compound & space group & case & observed & method & remark & result \\
\hline
ScCl3 & R-3 & at 300 K & - & r2SCAN+rVV10 & - & Λ_median of heat-carrying phonons 17 nm; median group velocity of heat-carrying phonons 2.2 km s⁻¹; κ-weighted median phonon relaxation time 6.7 ps \\
SiH & P-3m1 & - & - & r2SCAN+rVV10 & - & average net Bader charge per Si atom 0.66 e; average net Bader charge per H atom -0.66 e \\
CuIn5S8 & C2, no. 5 & - & CuIn5S8 (thiospinel, F-43m): highest zone-centre phonon 360 cm⁻¹ (film, 300 K, Raman) & r²SCAN & without LO-TO splitting & highest Γ-point phonon frequency 337 1/cm \\
Rb2Nb3O5Cl7 & C2/c, no. 15 & - & - & r²SCAN & - & hole mass along the b-axis 3.3 m_e; hole effective mass along [001] 3.8 m_e \\
Cs3PdAu2Br9 & P-3m1, no. 164 & - & - & r2SCAN+rVV10 & - & hyperbolic window width 0.00 eV; mean imaginary dielectric constant ε₂ due to interband transitions at wavelengths of 800 to 2500 nm 8.5 \\
MgNiCoF6 & P-31c, no. 163 & - & - & r2SCAN+U shifted to the HSE06 gap & - & lowest photon energy with direct absorption coefficient α_dir ≥ 1 μm⁻¹ 6.22 eV; computed energy difference ΔE (absorption onset minus band gap) 1.00 eV; lowest photon energy with direct absorption coefficient α_dir ≥ 10 μm⁻¹ 6.35 eV; α at 589 nm (direct transitions only) 0.00 per μm; ideal solar conversion efficiency of a 0.5 micron thick PV cell without phonon-assisted absorption 0.0 % \\
MnPtCu2 & I4/mmm & +1.5% uniaxial strain along [110] & - & HSE & - & atomic volume 13.8 Å3/atom \\
Pb3Sc2O6 & I4/mmm, no. 139 & - & - & WC & - & atomic volume 15.3 Å3/atom \\
LaMn2Ge2N & Cmmm & - & - & r²SCAN & - & atomic volume 16.0 Å3/atom \\
Tl3Bi2PuTe6 & C2/m, no. 12 & - & - & r2SCAN+rVV10 & - & valence-band separation E_v1 − E_v2 within the VBM spin channel 0.22 eV \\
Ti3Nb2Mn5 & R-3m & - & - & r²SCAN & the magnetic order is undecided & net magnetization 0.21 μ_B/atom \\
FeCoP2 & P21/m & - & - & r²SCAN & - & formation energy -0.47 eV per atom \\